First-principles data

formula; symmetry; system; experiment; method; remark; result
zircon terbium orthovanadate; -; -; bulk modulus = 122 GPa (zircon, powder, 300 K, high-pressure synchrotron XRD); revPBE+D3; -; bulk modulus 132 GPa
CaMg5Se6; C2/m; -; -; PET-MAD-S 1.6 (machine-learned potential); -; "G_H 41.72 GPa; E_Hill 102.4 GPa; ν_H 0.227; longitudinal wave velocity of the polycrystalline aggregate 5.369 km/s; polycrystalline shear wave velocity 3.190 km/s; elastic Debye temperature θ_D 378.5 K"
Fe2CoB2; Cmmm; (101) surface; -; DFT (r2SCAN); -; WF 5.01 eV
beta-krypton(II) fluoride; P42/mnm; -; -; HSE06+BSE; -; "binding energy of the first direct exciton 4.346 eV; excitation energy of the lowest-lying bright excitonic state 4.267 eV"
ordered In0.75Ga0.25As; Amm2; Ge-for-Ga substitution (Ge_Ga), on 1 of 4 sublattice sites; -; DFT (r2SCAN); doubtful; ΔE_sub 1.31 eV
bulk 2H-tungsten(IV) sulfide; -; diffusion of interstitial As, q=+1, unpaired electrons: 2; -; hybrid DFT (HSE06); r2SCAN's barrier changed by -0.22 eV from the smaller supercell to the larger, so it may not be converged in the cell's size; ΔE_m for migration in the (0 0 1) plane 0.15 eV
Cu3InCr8S16; R3m; -; -; DFT (r2SCAN); -; "avg. Bader charge (Cu) 0.64 e; avg. Bader charge (In) 1.37 e; avg. Bader charge (Cr) 1.40 e; avg. Bader charge (S) -0.91 e"
Li2BeSiS4; I-4; -; -; DFT (r2SCAN); -; "DOS effective mass m_d* of the conduction band 0.43 m_e; conduction band effective density of states N_c at 300 K 7.2e+18 cm^-3; energy offset of the second conduction band from the first 1.33 eV; effective mass of a hole (m*_h) 1.4 m_e; DOS effective mass m*_DOS (holes) 1.5 m_e; VB effective density of states at 300 K 4.8e+19 cm^-3"
CaLa3Te4; Cmmm; on the lattice of SrLa3Te4; -; DFT (r2SCAN); -; DOS near E_F (about ±0.2 eV) 0.598 states/eV per atom
Mg5In4Bi; P4/mmm; -; -; DFT (r2SCAN); -; "ratio of absorption cross-section to particle volume for a small sphere suspended in water at wavelengths of 400 to 700 nm 10 μm²/μm³; ratio of absorption cross-section to particle volume for a small sphere suspended in water at wavelengths of 700 to 1350 nm 1.3 μm²/μm³"
Na2Ba2UO2S4; P-1; K-for-Ba substitution (K_Ba); -; DD-RSH-CAM; further charges may be stable; "trap level E_t − E_v (0/-) 0.92 eV; trap depth E_c − E_t (0/-) 2.74 eV"
TiPt2Au; P4/mmm; -; -; DFT (r2SCAN); -; "CIELAB lightness L* 80; CIELAB a* 0.00; CIE 1976 b* coordinate -1; chroma C* 1"
La2ScVS6; P21/c; T = 300 K; -; DFT (r2SCAN); -; "lattice thermal conductivity along the a axis 2.0 W/mK; lattice thermal conductivity along the b axis 2.6 W/mK; lattice thermal conductivity κ_l in the c direction 2.9 W/mK"
indium oxide hydroxide; Pmn21; T = 300 K; -; DFT (r2SCAN); -; "κ_ph 17 W/mK; lattice thermal conductivity without isotope scattering 17 W/mK; lattice thermal conductivity at a crystallite size of 100 nm 9.7 W/mK; thermal diffusivity α (lattice only) 6.7 mm²/s; C_V 2.56 MJ/(m³ K); heat-capacity-weighted anharmonic linewidth-to-frequency ratio in percent 1.3"
Ru2IrNi2Al5; P4mm; uniaxial strain ε = -1.5% along [100]; -; DFT (r2SCAN); -; "length of lattice vector c 14.44 Å; volumetric mass density 8.490 g/cm3; mean nearest-neighbor separation 2.519 Å; shortest Al nearest-neighbour distance 2.478 Å; longest Al–X distance (X = first-shell neighbor) 3.055 Å; ⟨ε_⊥⟩ 0.456 %"
Ag6ZnGa8; R-3; -; -; DFT (r2SCAN); -; enthalpy of formation 0.09 eV/atom
La12SnSi6; Im-3; -; -; DFT (r2SCAN); -; "unscreened Drude plasma frequency ħω_p 1.11 eV; first (lowest) plasmon energy 12.46 eV; negative of the ratio of the real to the imaginary part of the permittivity at 633 nm 0.04; opaque-surface solar absorptance α_sol 45 %; visible light transmission (VLT) through a 10 nm film 24 %; mean imaginary dielectric constant ε₂ due to interband transitions at wavelengths of 800 to 2500 nm 34"
TiVB; Cmcm; -; -; DFT (r2SCAN); -; ρλ figure of merit along the worst transport axis 18.5 ×10⁻¹⁶ Ω m²
diholmium trisulfide; Pnma; -; -; DFT (r2SCAN); -; bulk modulus 87 GPa
Ba2YAg5S6; C2/m; -; -; r²SCAN with spin–orbit coupling; -; S (undoped, 900 K) -542 μV/K
Cu2MnSnSe2S2; C2; -; -; DFT (r2SCAN); -; C46 -1.2 GPa
AuGaSn; F-43m; -; -; DFT (r2SCAN); -; "imaginary part of the interband dielectric function at 0.5 eV 31; imaginary part of the interband dielectric function at 0.75 eV 41; imaginary part of the interband dielectric function at 1 eV 34; imaginary part of the interband dielectric function at 1.25 eV 25; imaginary part of the interband dielectric function at 1.5 eV 34; imaginary part of the interband dielectric function at 2 eV 36"
cubic LiZn(110) on top of tetragonal CdSnP2(110); -; -; -; r²SCAN+rVV10; this method failed a lab check: work of separation; work of interfacial separation 1.85 J m-2
Cs2PtH4; P42/mnm; -; -; DFT (r2SCAN); -; "electronic dielectric constant 2.81; ionic dielectric constant ε_ion 2.94; index of refraction (n) 1.68; birefringence Δn 0.018; sub-gap reflectivity R 0.064; electronic contribution to the polarizability 15.2 Å³ per formula unit"